DFT results

- beryllium magnesium zinc telluride (BeMg2Zn2Te5) (space group R3m), under uniaxial strain of +2.4% in the [1-100] direction, other dimensions fixed: PBEsol wavenumber of the lowest-lying optical phonon at the Brillouin zone centre (negative if imaginary) 26.19 cm^-1, orientationally averaged electronic relative permittivity εr,∞ 7.308, directionally averaged long-wavelength refractive index 2.703
- SiO2 (space group Ibam), (011) surface, terminated by O over Si, from the bulk band edges: HSE06 surface EA 3.0 eV; vs experimental value: SiO2 (amorphous): surface electron affinity = 0.9 eV (298 K)
- Zr4NiAg (space group P4/mcc): WC mean density of states in a window of roughly ±0.4 eV centred on EF 1.312 states/eV per atom
- orthorhombic CaMnO3(010)/cubic Si(100): r²SCAN+rVV10 work of separation 3.40 J/m2, d_min (film–substrate) 1.66 Å, interface dipole potential step ΔV 1.27 eV
- amorphous Hf2Nb2O9 on 4H-SiC: r²SCAN with hybrid band edges (remark: a learned potential made the glass) band offset VBM(semiconductor) − VBM(insulator) 2.248 eV
- Li3ClI2 (space group Imm2), (100) surface, 6.4 Å slab: PBEsol computed bandgap 4.5 eV
- TiW2SiC4 (space group P3m1), (0001) biaxial strain, ε = -1%: r²SCAN computed bandgap 0.0 eV
- wurtzite GaAs, hydrogen interstitial, growth conditions giving the lowest defect formation energy: r²SCAN with HSE06 band edges formation energy for EF in the middle of the band gap 2.22 eV
- orthorhombic Y3Ge5(011)/cubic Laves phase NdPt2(100): r²SCAN+rVV10 work of separation 3.03 J/m2, d_min (film–substrate) 2.58 Å, work function difference (film minus the substrate) 1.53 eV
- copper zirconium titanium sulfide (CuZrTiS4) (space group Imma): r²SCAN atomic volume 19 A^3/atom
- elpasolite ScNaCs2F6 (space group Fm-3m): HSE06 computed direct band gap 9.46 eV, computed band gap including spin-orbit coupling 9.38 eV
- thallium gallium chloride (TlGa3Cl8) (space group C2/m): r²SCAN+rVV10 E_f -1.3 eV per atom
- yttrium titanium nitride (YTi2N3) (space group I4/mmm): SevenNet-0 (machine-learned potential) (remark: without LO-TO splitting) highest phonon wavenumber at q = 0 (without LO–TO splitting) 527 cm^-1
- Au2AgIn intermetallic (space group I4/mmm): r²SCAN mean atoms-in-molecules (AIM) charge on Au -0.48 e, mean atoms-in-molecules (AIM) charge on Ag 0.15 e, mean atoms-in-molecules (AIM) charge on In 0.82 e
- monoclinic SnF2: r²SCAN atomic volume 18 A^3/atom; vs experimental value: volume = 17.76 Å³/atom (diffraction)
- rhodium copper telluride (RhCuTe4) (space group P2/m), under uniaxial strain of +0.8% in the [100] direction: MS-B86bl computed bandgap 0.0 eV